Simulation summary

formula; symmetry; case; functional; result; measured
ZnAgK2Cl5; Cmc21, orthorhombic; -; hybrid DFT (HSE06); "computed least direct gap 3.99 eV; computed band gap with spin-orbit coupling 3.97 eV"; -
La2NiRuO6; P21/c; (10-1) surface, ending in 2 O over O; DFT (r2SCAN); surface energy 1.37 J/m²; -
WSrBa2O6; I4/m, tetragonal; -; DFT (r2SCAN); "hole mass (in the ab plane) 4.2 m_e; hole mass (along c) 9.5 m_e"; -
AlCdAsSe; R3m, rhombohedral; magnesium replacing aluminum (MgAl), Δμ at the growth limit of lowest defect ΔHf; r2SCAN+rVV10 with HSE06 band edges; formation energy with Fermi level in mid gap 0.83 eV; -
CuLaO3; R-3c, rhombohedral; ε_biax = +0.5% in the (0001) plane; DFT (PBEsol); volume 11.4 Å³ per atom; unstrained CuLaO3 (R-3c): volume = 11.54 Å³/atom (diffraction)
TeOF2; P21, monoclinic; -; DFT (r2SCAN); "elastic constant (C44) 21.4 GPa; elastic constant (C55) 8.8 GPa; elastic constant (C66) 36.9 GPa; elastic constant (C15) 3.6 GPa; elastic constant (C25) -2.8 GPa; elastic constant (C35) 6.7 GPa"; -
AuLa2Ge3; C2/m, monoclinic; -; DFT (r2SCAN); formation energy -0.89 eV per atom; -
HfZrMnRu; P4mm; -; DFT (r2SCAN); "interband ε2 (3 eV) 16; interband ε2 (5 eV) 13"; -
germanium(II) telluride (GeTe); Pmmn, orthorhombic; -; r2SCAN+rVV10; "hole mass (along a) 0.039 m_e; hole mass (along b) 0.054 m_e; hole mass (along c) 0.28 m_e"; GeTe (R3m): hole mass = 0.3 m_e (2e+20 carriers per cm³, density-of-states)
AlZn2AgS4; I-42m, tetragonal; CB electrons; r2SCAN + spin-orbit coupling; "Seebeck coefficient at 600 K (doping 1e+18 per cm³) -391 μV/K; Seebeck coefficient at 600 K (doping 1e+19 per cm³) -203 μV/K; Seebeck coefficient at 600 K (doping 1e+20 per cm³) -66 μV/K"; -
ZnLiKH4; P63, hexagonal; -; DFT (r2SCAN); "field gradient Vzz (K) -0.91 ×10²¹ V/m²; field gradient's asymmetry (K) 0.00; quadrupole coupling size (K) 1.33 MHz; highest NQR line (K) 0.666 MHz; field gradient Vzz (Li) 0.065 ×10²¹ V/m²; field gradient's asymmetry (Li) 0.00"; -
orthorhombic LISe; -; selenium vacancy (VSe), 4a position (0.08, 0.63, 0.38), optimal growth conditions for forming this defect; r2SCAN+rVV10 with HSE06 band edges; formation energy with Fermi level in mid gap 1.12 eV; -
La5Mn3N8; Pmmm; transition: Néel; r2SCAN linear response; "mean-field Néel temperature by linear response 843 K; Curie-Weiss temperature by linear response -939 K; magnon bandwidth by linear response 124 meV; magnon speed by linear response 49.0 km/s"; -
C14H9Cl2N; P-1, triclinic; -; r2SCAN+rVV10; bulk modulus 12 GPa; -
SrPd2AsP; I4/mmm; -; DFT (r2SCAN); "states at the Fermi level per eV per atom of its element (Sr 4d) 0.22; states at the Fermi level per eV per atom of its element (Pd 4d) 0.28; states at the Fermi level per eV per atom of its element (As 4s) 0.021; states at the Fermi level per eV per atom of its element (As 4p) 0.41; states at the Fermi level per eV per atom of its element (P 3p) 0.43"; -
CaCu4Si3; P4/mmm; neutral Si vacancy (5-fold site), 32-atom cell; DFT (r2SCAN); "mean outward shift of the defect site's first shell of neighbours 0.367 Å; largest shift of a host atom 0.450 Å"; -